The first electron affinity is 0.24 eV for lutetium, 0.18 eV for hafnium, 0.33 eV for tantalum, 0.82 eV for tungsten, 0.060 eV for rhenium and 1.08 eV for osmium.